Au7Ba2Zn in P-4m2, no. 115; DFT (r2SCAN); cell volume per atom: 24.2 Å³/atom
beta′-AgZn in Pm-3m, no. 221; DFT (r2SCAN); cell volume per atom: 15.5 Å³/atom [experiment: volume = 15.72 Å³/atom (diffraction)]
Ba2O4Si in Fddd, no. 70; DFT (r2SCAN); cell volume per atom: 17.5 Å³/atom [experiment: Ba2O4Si (Pnma): volume = 15.84 Å³/atom (diffraction)]
Ni2CuAuSn8 in P4/mmm, 2 + 2 superlattice; MACE-MPA-0 (machine-learned potential); cell volume per atom: 22.9 Å³/atom
AsBi3Ca8O2 in Amm2, no. 38; hybrid DFT (HSE06); cell volume per atom: 25.8 Å³/atom
CuIn2S4 in I-4, no. 82; DFT (r2SCAN); cell volume per atom: 23.4 Å³/atom
AsGa2N in Pmc2_1, no. 26; DFT (r2SCAN); cell volume per atom: 16.3 Å³/atom
O9V2Zn4 in P-3c1, no. 165; DFT (r2SCAN); cell volume per atom: 10.1 Å³/atom [experiment: O9V2Zn4 (P21): volume = 12.17 Å³/atom (diffraction)]
CoIr in P-6m2, no. 187; DFT (r2SCAN); cell volume per atom: 12.9 Å³/atom
FeB-type SiTi, -1% (001) biaxial strain; DFT (PBEsol); cell volume per atom: 14.3 Å³/atom
Cr3Si-type PtTi3; DFT (r2SCAN); cell volume per atom: 15.9 Å³/atom [experiment: volume = 15.91 Å³/atom (diffraction)]
DyHO2 in P2_1/m, no. 11; DFT (r2SCAN); cell volume per atom: 11.1 Å³/atom